Calculated properties

With PBEsol, we obtain for Ta (space group Im-3m) a mean linear expansion coefficient α at room temperature of 6.621 ppm/K, a Grüneisen parameter at room temperature of 1.770, a constant-pressure heat capacity at room temperature of 25.42 J/(mol K) and an absolute entropy at 298.15 K of 41.26 J/(mol K). When Ta (Im-3m) is measured, the linear thermal expansion coefficient is 6.5 10⁻⁶/K (body-centered cubic), the Grüneisen parameter is 1.67, the heat capacity is 25.4 J/(mol K) (298 K) and the standard entropy is 41.5 J/(mol K) (298 K).
Calculations on rock-salt HfC (space group Fm-3m) with PBEsol yield a mean linear expansion coefficient α at room temperature of 5.331 ppm/K, a Grüneisen parameter at room temperature of 1.598, a constant-pressure heat capacity at room temperature of 37.90 J/(mol K) and an absolute entropy at 298.15 K of 38.80 J/(mol K). Experiment gives HfC (Fm-3m) a linear thermal expansion coefficient of 6.6 10⁻⁶/K (mean), a heat capacity of 38.1 J/(mol K) (298 K) and a standard entropy of 41.21 J/(mol K) (298 K).